Cm5PS4 (R-3m) by DFT (r2SCAN) -> ΔEf -2.07 eV/atom
Sc5Ga3 (C2/m) by DFT (r2SCAN) -> Curie–Weiss θ 4.4 K
Th6BS5 (C2/m) by DFT (r2SCAN) -> total DOS at the Fermi energy calculated with SOC 0.58 per eV per atom
gadolinium tantalate (P2_1/c) by DFT (r2SCAN) -> net magnetic moment μ 0.00 μB/atom [experiment: GdTaO4 (C2/c): saturation moment per atom = 1.147 μB (powder, saturating magnetisation at 2 K and 9 T)]
BaIn3Bi, thin (100)-oriented layer, about 7 Å thick by SOGGA (remark: doubtful) -> electronic DOS in a window of about ±0.2 eV centered on the Fermi energy 0.523 states/eV per atom
ScTa5C6 (C2/m) by DFT (r2SCAN) -> zz component of the Sc electric-field-gradient tensor in its principal axis system -0.26 ×10²¹ V/m², EFG asymmetry parameter η at the Sc site 0.15, magnitude of the Sc quadrupole coupling constant 1.41 MHz, maximum scandium nuclear quadrupole resonance (NQR) frequency 0.301 MHz
LaRh2Sn4 (100) (Pnma), terminated by half a layer of La over Sn by DFT (r2SCAN) -> mean surface energy γ 0.98 J m-2, mean surface stress (fxx + fyy)/2 (tension positive) 1.1 N/m
NaPrCu2F8 (I422) by DFT (r2SCAN) -> ΔEf -2.89 eV/atom
thulium orthochromite (Pnma), at 300 K by r²SCAN+U -> ω at 50% κph accumulation (100 nm grains) 78 cm⁻¹, ω at 90% κph accumulation (100 nm grains) 308 cm⁻¹
C10H12ClNO3 (P2_1) by hybrid DFT (HSE06) -> theoretical smallest direct band-gap energy Eg,dir 4.75 eV, theoretical fundamental gap including spin–orbit effects 4.75 eV
C15H12ClN3O (P-1) by r²SCAN+rVV10 -> Pugh's ratio B/G 2.44, speed of longitudinal sound waves 3.69 km/s, shear wave velocity 1.90 km/s, Debye-averaged speed of sound 2.13 km/s, Debye temperature TD 299 K, κ_min 0.93 W/m·K
MgRhP (Pnma) by r²SCAN+rVV10 -> mass per unit volume 5.98 g/cc, energy relative to competing phases 28 meV/atom, cohesive energy per atom 4.52 eV/atom, N(EF) 0.37 per eV per atom
BaZn2(BO3)2 (P2_12_12_1) by DFT (r2SCAN) -> C44 34.6 GPa, C55 24.8 GPa, C66 23.3 GPa
Cd2SiAs4 (Pnma), substitutional sulfur impurity at the arsenic site (S_As), site 4c at 0.1 0.25 0.96 by r²SCAN with HSE06 band edges (remark: further charges may be stable) -> transition level ε(+/0) measured down from the CBM 0.02 eV
Rb6O(PO4)Cl (F-43m) by hybrid DFT (HSE06) -> theoretical smallest direct band-gap energy Eg,dir 3.08 eV, theoretical fundamental gap including spin–orbit effects 3.00 eV
WGeSi (P4mm), substitutional aluminum impurity at the silicon site (Al_Si) (next to 1 Ge, 4 Si and 5 W), 1 in 16 by DFT (r2SCAN) -> unit-cell parameter a 3.268 angstrom, unit-cell parameter c 16.04 angstrom, average bond length at the dopant site (10 nearest neighbors) 2.653 angstrom, relative change in volume per atom 0.282 %
Mo5Rh6Pd (Immm) by DFT (r2SCAN) -> average Bader charge of Mo 0.75 e, average Bader charge of Rh -0.56 e, average Bader charge of Pd -0.37 e
C17H14N2O3 (P-1) by r²SCAN+rVV10 -> electron effective mass at 3° from the a axis 1.5 m0, electron effective mass along an axis tilted 18 degrees from [01−1] 15 m0, electron effective mass along an axis tilted 17 degrees from [011] 49 m0
Cs4H2FBr (Pmmm) by PET-MAD-S 1.6 (machine-learned potential) -> volume per atom 36.0 Å³/atom
trifluorophenylboronic acid (P-1) by r²SCAN+rVV10 -> band gap pressure coefficient -239 meV/GPa, theoretical bandgap volume deformation potential αV 2.91 eV, theoretical volume deformation potential of the minimum direct band gap 1.25 eV, modulus of hydrostatic compression 12.2 GPa
gallaborane (C2/c), hole carriers by HSE06 + SOC -> peak thermoelectric power factor per relaxation time at 300 K 10 ×10¹⁰ W/(m K² s), peak thermoelectric power factor per relaxation time at 600 K 22 ×10¹⁰ W/(m K² s), peak thermoelectric power factor per relaxation time at 900 K 28 ×10¹⁰ W/(m K² s)
TaAg2In (P2/m) by hybrid DFT (HSE06) -> volume per atom 18.7 Å³/atom
SrVMnP2 (I-4m2) by DFT (PBEsol) (remark: doubtful) -> unit-cell parameter a 3.759 angstrom, unit-cell parameter c 12.29 angstrom, mass per unit volume 4.885 g/cc, average nearest-neighbor distance ⟨dNN⟩ 2.495 angstrom
Mn3Sn2Ge (P6/mmm) by DFT (r2SCAN) -> average Bader charge of Mn 0.24 e, average Bader charge of Sn -0.15 e, average Bader charge of Ge -0.42 e